First-principles data

TmTl(100) (Pm-3m) on an AgIn5Se8(001) (P-42m) substrate by r2SCAN+rVV10 (remark: this method failed a lab check: work of separation) → work of separation 3.35 J/m²
orthorhombic CaPtIn4 (space group Cmcm) by r2SCAN meta-GGA → resistivity times mean free path along worst axis 23.3 ×10⁻¹⁶ Ω m²
monoclinic RbNa2YI6 (space group C2) by r2SCAN+rVV10 → mean Bader basin volume (Rb) 28.5 Å³, mean Bader basin volume (Na) 10.5 Å³, mean Bader basin volume (Y) 16.1 Å³, mean Bader basin volume (I) 55.7 Å³
Hf2TaS5Te (space group Cm), sheet, 1 layer by rVV10 → cleavage energy 0.38 J/m2
tetragonal RbNaS (space group P4/nmm), free carriers (electrons) by HSE06 + spin-orbit coupling → Seebeck coefficient at 600 K (doping 1e+18 per cm³) -427 μV/K, Seebeck coefficient at 600 K (doping 1e+19 per cm³) -235 μV/K, Seebeck coefficient at 600 K (doping 1e+20 per cm³) -82 μV/K
tetragonal CdZnGe2P4 (space group I-4), Va_Ge, Wyckoff 2d, x = 0, y = 0.5, z = 0.75, most favourable chemical potentials for this defect by r2SCAN with HSE06 band edges → formation energy with Fermi level in mid gap 1.72 eV
monoclinic Sr2Ca3P4 (space group P21/c), hole-type charge carriers by r2SCAN + spin-orbit coupling (remark: The undoped crystal's own electrons and holes change the coefficient by 10 μV/K or more up to 10¹⁹ per cm³ at 900 K, and the second set's often at heavier doping and lower temperature too. Those values hang on the gap, and on giving electrons and holes the same relaxation time. r2SCAN usually makes a gap too narrow. HSE06 gives these bands a gap of 1.53 eV) → highest power factor over relaxation time (300 K) 16 ×10¹⁰ W/(m K² s), highest power factor over relaxation time (600 K) 31 ×10¹⁰ W/(m K² s), highest power factor over relaxation time (900 K) 35 ×10¹⁰ W/(m K² s)
orthorhombic Ga2Te2S (space group Imm2), hole-type charge carriers by r2SCAN + spin-orbit coupling → highest power factor over relaxation time (with a coefficient of at least 100 microvolt per K, 300 K) 7.6 ×10¹⁰ W/(m K² s)
BaPb3O4 (space group P-62c) by MACE-MPA-0 (machine-learned potential) → volume 22.5 Å³/atom
monoclinic KTlPdBr6 (space group C2) by r2SCAN+rVV10 → energy above hull 83 meV/atom, cohesive energy 2.65 eV/atom, density 4.69 g/cm³, formation energy with spin-orbit coupling -0.790 eV/atom
tetragonal La2SeF4 (space group P42/mnm) by r2SCAN meta-GGA → energy above hull 43 meV/atom, cohesive energy 5.97 eV/atom, density 6.16 g/cm³
cubic CdZn3Se4 (space group P-43m), Al_Zn, growth conditions giving the lowest defect formation energy by r2SCAN with HSE06 band edges → formation energy with Fermi level at valence band top (charge +1) -1.41 eV, formation energy with Fermi level at valence band top (charge 0) 0.67 eV
VSbO5 (space group C2/c), (110) surface, ending in O (out of VO) over V (out of VO) and O, from the bulk band edges by r2SCAN meta-GGA → surface ionization energy 9.86 eV
Ga3Al11 (space group Immm) by r2SCAN meta-GGA → width of hyperbolic range 0.00 eV, mean interband ε2 from 800 to 2500 nm 120
hexagonal TiPdGe (space group P-62m) by HSE12+SOC → density of states within about 0.2 eV of the Fermi level 0.182 states/eV per atom
tetragonal Tl2HgSnTe4 (space group I-42m) by r2SCAN+rVV10 → electron mass (in the ab plane) 0.19 m_e, electron mass (along c) 0.13 m_e
monoclinic CaAtBr (space group C2/m) by r2SCAN+rVV10 → field gradient Vzz (Br) -3.18 ×10²¹ V/m², field gradient's asymmetry (Br) 0.57, quadrupole coupling size (Br) 23.7 MHz, highest NQR line (Br) 12.5 MHz
orthorhombic CaCoSn2 (space group Cmcm), 119Sn Mössbauer spectroscopy by r2SCAN meta-GGA → isomer shift against CaSnO3 or SnO2 (Sn) 1.88 mm/s, quadrupole splitting (Sn) -1.25 mm/s, field gradient Vzz (Sn) 14.9 ×10²¹ V/m², field gradient's asymmetry (Sn) 0.29
KLaTe2 (space group R-3m), La vacancy by r2SCAN+rVV10 with HSE06 band edges (remark: further charges may be stable) → transition level above valence band (+3/+2) 0.16 eV, transition level below conduction band (+3/+2) 2.05 eV, transition level above valence band (+2/+1) 0.40 eV, transition level below conduction band (+2/+1) 1.80 eV, transition level above valence band (+1/-2) 0.90 eV, transition level below conduction band (+1/-2) 1.30 eV
In3BN4 (space group P-43m) by HSE06 hybrid DFT → lowest optical phonon at the zone centre (negative if imaginary) 128.2 cm⁻¹
Sc3AlO (space group Pm-3m) by r2SCAN meta-GGA → colour CIELAB (L*) 81, colour CIELAB (a*) -3, colour CIELAB (b*) 3, colour CIELAB (C*) 4
monoclinic LiNb3O8 (space group Cm) by HSE06 hybrid DFT → calculated least direct gap 3.88 eV, calculated band gap with spin-orbit coupling 3.83 eV; vs observed: LiNb3O8 (P21/c): band gap = 3.71 eV (powder, diffuse reflectance), band gap = 3.76 eV (powder, diffuse reflectance)
hulsite (Fe3O2(BO3)), (001) slab, top layer 2 O, then Fe, from the bulk band edges by r2SCAN+U → surface electron affinity 4.92 eV
triclinic Rb2UO2Cl4·2H2O (001) (space group P-1), top layer OH, then ClH, from the bulk band edges by HSE06 hybrid DFT → surface ionization energy 8.49 eV
tetragonal Ba2Ga3Al4Ge (space group P-4m2) by r2SCAN meta-GGA → formation energy -0.41 eV/atom
Mg3Nb6O11(01-12) (P-3m1)/InGaSb2(001) (P-4m2) [zincblende (100)] by r2SCAN+rVV10 with HSE06 band edges → valence offset (film less substrate) -0.523 eV
Pt(110) (Fm-3m) on Sr2Ta2O7(010) (Cmcm) by r2SCAN+rVV10 with HSE06 band edges (remark: this method failed a lab check: a barrier's change between two metals on one substrate) → electron barrier 0.505 eV, hole barrier 3.85 eV
Ga2Se3(010) (Cc)/MgF2(100) (P42/mnm) by r2SCAN+rVV10 with HSE06 band edges → valence offset (film less substrate) 5.87 eV, conduction offset (film less substrate) -1.70 eV
orthorhombic LiGaAl2O5 (space group Ima2) by r2SCAN, of the electrons alone, at long wavelengths → birefringence 0.020, refractive index 1.737
tetragonal Zr2AuZn (space group P4/mmm), neutral Zn_Au, 32-atom supercell by DFT (PBEsol) → density of states within about 0.4 eV of the Fermi level 0.940 states/eV per atom
Zr2N2S(0001) (P63/mmc)/ZnO(0001)A (P63mc), fit 2 by r2SCAN+rVV10 with HSE06 band edges → valence offset (film less substrate) 2.06 eV, conduction offset (film less substrate) 0.968 eV
Ag4Zn (space group C2/m) by r2SCAN meta-GGA → electrons per atom (filled shells, Ag 4d) 9.9, band centre from the Fermi level (filled shells, Ag 4d) -4.94 eV, electrons per atom (filled shells, Zn 3d) 10, band centre from the Fermi level (filled shells, Zn 3d) -7.71 eV